Measured properties

compound, source, cell volume
"MgB7 (Imma, 64 atoms per cell, 293 K, diffraction)", measured, "508.8 Å³, or 7.95 Å³ per atom"
"CdTe (zincblende (B3), F-43m, Z = 4)", measured, "267.1 Å³, or 33.39 Å³ per atom"
"C15H18BrNO2 (P-1, Z = 2, 153 K, diffraction)", measured, "704.6 Å³, or 9.52 Å³ per atom"
"La3ZrSb5 (P63/mcm, Z = 2, single crystal, 213 K, single-crystal X-ray diffraction at -60 degC)", measured, "504.1 Å³, or 28.00 Å³ per atom"
"NaGa4 (I4/mmm, Z = 2, diffraction)", measured, "199.6 Å³, or 19.96 Å³ per atom"
"Zr2Ni (I4/mcm, 12 atoms per cell, diffraction)", measured, "219.9 Å³, or 18.32 Å³ per atom"
"Cs2MoS3O (Pnma, 28 atoms per cell, diffraction)", measured, "864.9 Å³, or 30.89 Å³ per atom"
"NaGeSbO5 (Pna21, 64 atoms per cell, diffraction)", measured, "898.4 Å³, or 14.04 Å³ per atom"
"K3Al4P2O8F9 (P21/m, 52 atoms per cell, 293 K, diffraction)", measured, "651.6 Å³, or 12.53 Å³ per atom"
"CH4N8 (P21, Z = 2, 200 K, diffraction)", measured, "264.6 Å³, or 10.18 Å³ per atom"
"AgAsS2 (R-3, hexagonal axes, 72 atoms per cell, diffraction)", measured, "1544 Å³, or 21.44 Å³ per atom"
"Rb2NaFeF6 (Fm-3m, 40 atoms per cell, single crystal, 293 K, single-crystal X-ray diffraction)", measured, "605.9 Å³, or 15.15 Å³ per atom"